GGA-PBEsol run on InB3P4 (I-42m) finished: incompressibility = 128 GPa
GGA-PBEsol run on 3C-SiC, biaxially strained by -1.2% in the (001) plane finished: incompressibility = 236 GPa [measured: unstrained SiC (3C, F-43m): bulk modulus = 227 GPa (Raman)]
GGA-PBEsol run on GaN, -2% [0001] uniaxial strain finished: incompressibility = 200 GPa [measured: unstrained GaN (wurtzite, P63mc): bulk modulus = 210 GPa (300 K, adiabatic, from the measured elastic constants)]
r²SCAN run on ScBe (Pm-3m, No. 221) finished: incompressibility = 84 GPa
PET-OMAD-S (machine-learned potential) run on anatase TiO2 (I41/amd), at 5 GPa finished: incompressibility = 197 GPa [measured: TiO2 (anatase, I41/amd): bulk modulus = 179 GPa (K' refined as 4.5, high-pressure X-ray diffraction)]
r²SCAN run on WNiSi (Pnma, No. 62) finished: incompressibility = 266 GPa
PET-OMAD-S (machine-learned potential) run on CdAu3 (Pm-3m, No. 221) finished: incompressibility = 131 GPa
GGA-PBE run on L12 ScPt3 finished: incompressibility = 200 GPa
GGA-PBEsol run on ω-Ti, under 3 GPa finished: incompressibility = 130 GPa [measured: Ti (P6/mmm) at ambient pressure: bulk modulus = 111 GPa (polycrystal, resonant ultrasound)]
LDA run on ordered BaSe0.5S0.5 (P4/mmm, No. 123) finished: incompressibility = 47 GPa
GGA-PBEsol run on FeAs2 (Pnnm, No. 58) finished: incompressibility = 160 GPa
GGA-PBE run on TiNiSi (F-43m) finished: incompressibility = 157 GPa
r²SCAN run on SrNbB4 (P6/mmm, No. 191), spin-restricted finished: incompressibility = 179 GPa
r²SCAN run on NaCl-type PaN finished: incompressibility = 234 GPa
GGA-PBEsol run on GaAs finished: incompressibility = 69 GPa [measured: bulk modulus = 77 GPa (zincblende)]
GGA-PBEsol run on NbCo2Al (P4/mmm) finished: incompressibility = 210 GPa